At the r2SCAN level, WCoP (Pnma) shows a bulk modulus K of 290 GPa.
At the r2SCAN level, LiLaSn (P63mc) shows an atomic volume of 27.1 Å^3/atom.
As measured, unstrained Rb (bcc, Im-3m) has a = 5.62 Å. As measured, unstrained Rb (cubic, Im-3m) has a density of 1.53 g/cm³. At the PBEsol level, body-centered cubic rubidium ((111) biaxial strain, ε = +0.8%) shows a unit-cell parameter a of 5.593 Å, a density ρ of 1.623 g/cm³, a mean NN distance of 4.800 Å, a shortest Rb–neighbor distance in the first coordination shell of 4.800 Å, a distance from Rb to its farthest first-shell neighbor of 4.858 Å and a perpendicular strain ε⊥ along the (111) normal of -0.545 %.
According to PET-OMat-S (machine-learned potential), gamma-molybdenum monocarbide (P-6m2) has an atomic volume of 10.4 Å^3/atom.
According to r2SCAN+rVV10, CsAg2PS4 (C2/c) has a density ρ of 4.20 g/cm³, an energy relative to competing phases of 9 meV per atom and a cohesive energy of the solid of 3.45 eV per atom.
According to SevenNet-0 (machine-learned potential), zinc-blende ZnS (F-43m) (-1.2% biaxial strain in the (001) plane) has an energy difference ΔE with respect to the unstrained lattice of 1.638 meV per atom and an average in-plane stress (tensile positive) of -1.080 GPa.
According to r2SCAN, LiScZn2Sn2 (P3m1) (treated as non-magnetic) has a bulk modulus K of 63 GPa.
At the HSE06 level, BeB2C2 (Imm2) shows a computed bandgap of 1.62 eV.
According to a learned potential, quasi-harmonic to first order, on a structure that the potential relaxed and DFT didn't, hexagonal indium manganite (P63cm) has an orientationally averaged coefficient of linear thermal expansion α at 300 K from a machine-learned interatomic potential of 6.9 ×10⁻⁶ K⁻¹, a MLIP-predicted mean CLTE, 300 K to 1000 K of 8.3 ×10⁻⁶ K⁻¹, a mean Grüneisen constant at 300 K using a machine-learned force field of 1.37, a MLIP-predicted isochoric thermal pressure coefficient at 300 K of 3.84 MPa/K, an a-axis CTE at 300 K (MLIP) of 5.8 ×10⁻⁶ K⁻¹ and a MLIP-predicted axial thermal expansion coefficient αb at 300 K of 5.8 ×10⁻⁶ K⁻¹.
According to r2SCAN+rVV10, strontium hydroxychloride (Sr(OH)Cl) (P63mc) has a density ρ of 3.19 g/cm³, an energy relative to competing phases of -42 meV per atom and a cohesive energy of the solid of 4.51 eV per atom.
According to HSE06+D3, MgCuAs (Pnma) has a formation energy per atom of -0.52 eV per atom.
At the PET-MAD-S 1.6 (machine-learned potential) level, NaTl-type LiZn (sheared by +3.6% between the [001] and [110] axes) shows an energy difference ΔE with respect to the unstrained lattice of 2.425 meV per atom and a tangential stress of 1.505 GPa.
At the r2SCAN+U level, CuNi4O8 (R-3m) shows an atomic volume of 10.2 Å^3/atom.
At the PBE level, lanthanum sulfide bromide (LaSBr) (Pmn21) shows a total (electronic + ionic) dielectric constant of 13.5.
At the HSE06 level, MgInBr3 (Pnma) shows a computed Eg^dir of 2.88 eV.
According to PBEsol, hexagonal nickel(II) telluride has a density of states within about 0.2 eV of the Fermi energy of 0.597 states/eV per atom, an avg. Fermi velocity vF of 4.909 10⁵ m/s, a G_VRH of 39.09 GPa, a Hill Young's modulus EH of 105.7 GPa, a C11 of 182.3 GPa and a C12 of 100.9 GPa.
In experiments on LiNO3 (R-3c), the density is 2.38 g/cm³ (given as specific gravity). According to r2SCAN+rVV10, lithium nitrate (LiNO3) (R-3c) has a density ρ of 2.49 g/cm³, an energy relative to competing phases of -278 meV per atom and a cohesive energy of the solid of 4.08 eV per atom.
According to SevenNet-l3i5+D3(BJ) (machine-learned potential), a sheet of In3GaS4 (Cm) (2 layers) has a cleavage energy of 0.26 J m⁻².
At the r2SCAN level, PaSi3 (Pm-3m) shows a formation energy per atom of -0.34 eV per atom.
According to PBEsol, In2AlN3 (I-4m2) has an atomic volume of 13.6 Å^3/atom.
According to r2SCAN, KCr3Se2S3 (C2/m) has a maximum local magnetic moment of 2.83 μ_B, a magnetic polarization J of 0.19 T and an energy change from FM to the most stable non-FM ordering of -43.4 meV per magnetic atom.
According to r2SCAN+rVV10, RbSnSb (Imm2) has a density ρ of 4.89 g/cm³, an energy relative to competing phases of 63 meV per atom and a cohesive energy of the solid of 2.73 eV per atom.
At the MEAM (force field) level, the (1 0 1) facet of fct iron platinum (6.5 Å thin film) shows a surface formation energy of 2.33 J m⁻².
At the PET-OMat-S+D3(BJ) (machine-learned potential) level, a 2D form of HfSn2SSe5 (Cm) (1-layer slab) shows a cleavage energy of 0.35 J m⁻².
At the optB86b-vdW level, HfH2Br2 (P-3m1) shows an atomic volume of 15.6 Å^3/atom.
When B2O3 (P3121) is measured, the density is 2.56 g/cm³ (B2O3-I (hexagonal)) and the cohesive energy is 6.4718 eV per atom (hexagonal, 0 K). According to r2SCAN+rVV10, boron oxide-I has a density ρ of 2.61 g/cm³, an energy relative to competing phases of -1860 meV per atom and a cohesive energy of the solid of 6.81 eV per atom.
According to r2SCAN, In4Sn (R3m) has a computed bandgap of 0.00 eV.
According to a learned potential, Reuss's bound at 300 K, on a structure that the potential relaxed and DFT didn't, BaLa12Ru4 (Im-3) has a KR (300 K, MLIP) of 27 GPa.
At the an independent-particle absorption spectrum (r2SCAN+rVV10, shifted to HSE06's gap) level, TiP2Se2S4 (Fdd2) (gap: HSE06, wavelength: 589, thickness: 500) shows a computed absorption onset offset E_onset − Eg of 0.01 eV, a RI at 589 nm of 3.23 and a birefringence value (Δn) at λ = 589 nm of 0.766.
In the lab, BAs (F-43m) shows a volume of 13.63 Å³/atom (diffraction). According to PBEsol, cubic boron arsenide has an atomic volume of 13.7 Å^3/atom.
At the r2SCAN level, gersdorffite-P213 (nickel arsenic sulfide) shows a solar absorptivity of a planar surface of 50 %, a localized surface plasmon resonance quality factor −ε1/ε2 at 633 nm of 0.00 and a reflectance at 633 nm of 44 %.
At the r2SCAN level, Ca2Ni2Zn15 (R-3m) shows a total magnetic moment per atom of 0.00 μB/atom.